Simulation summary

1. magnesium orthotellurate (No. 148), oxygen vacancy, site 18f at 0.03 0.2 0.4: r2SCAN with HSE06 band edges (remark: further charges may be stable) zero phonon line (hole capture at charge 0) 2.58 eV, relaxation energy (hole capture at charge 0) 1.22 eV, mean phonon energy (hole capture at charge 0) 54 meV, lower bound on the Huang Rhys factor (hole capture at charge 0) 22.4, classical barrier to nonradiative capture (hole capture at charge 0) 0.38 eV, emission peak if radiative (hole capture at charge 0) 1.37 eV
2. zirconia (No. 12): HSE06 computed smallest direct gap 6.119 eV; vs experimental value: ZrO2 (monoclinic, P21/c): smallest direct gap 5.3 eV (electron energy loss spectroscopy)
3. RbNa2Sn2Cl7 (No. 44): r2SCAN+rVV10 electron effective mass 0.83 electron masses
4. In2AlF5 (No. 63): r2SCAN+rVV10 electrons per atom (filled shells, F 2p) 5.6, band centre from the valence band top (filled shells, F 2p) -4.90 eV
5. 1L-WSSe (Se side down) on a ZrSiS electrode: r2SCAN+rVV10 with HSE06 band edges (remark: this method failed a lab check: a barrier's change between two contacts, against spectra) electron barrier 1.561 eV, hole barrier 0.369 eV
6. Li3CuAg2At6 (No. 157): PET-MAD-S 1.6 (machine-learned potential) volume 36.2 Å³ per atom
7. Sr6In2Ga (No. 69): r²SCAN states at the Fermi level 0.74 per eV per atom
8. Bi2TeO6 (No. 14), carbon substitutional on oxygen, site 4e at 0.31 0.15 0.01, in equilibrium with the phases into which the crystal would decompose: r2SCAN with HSE06 band edges formation energy with Fermi level at valence band top (charge +1) 6.58 eV, formation energy with Fermi level at valence band top (charge 0) 10.44 eV, formation energy with Fermi level at valence band top (charge -1) 13.31 eV, formation energy with Fermi level at valence band top (charge -2) 15.83 eV
9. MgMn4O8 (C2/m): r2SCAN+U mean Bader basin volume (Mg) 4.3 Å³, mean Bader basin volume (Mn) 7.7 Å³, mean Bader basin volume (O) 12.3 Å³
10. La2VTe5 (No. 11): r2SCAN+rVV10 formation energy -1.33 eV per atom
11. AgMg2GaS4 (No. 121), silver-on-magnesium antisite defect: r2SCAN with HSE06 band edges zero phonon line (electron capture at charge 0) 2.13 eV, relaxation energy (electron capture at charge 0) 0.19 eV, emission peak if radiative (electron capture at charge 0) 1.94 eV, emission width at 300 K (electron capture at charge 0) 0.23 eV
12. CrZnO2 (No. 166): r²SCAN density 5.418 g/cm³, mean distance to the nearest neighbour 1.995 Å, lattice constant a 2.938 Å, lattice constant c 18.38 Å, mean distance from the Cr site to its 6 nearest neighbours 1.981 Å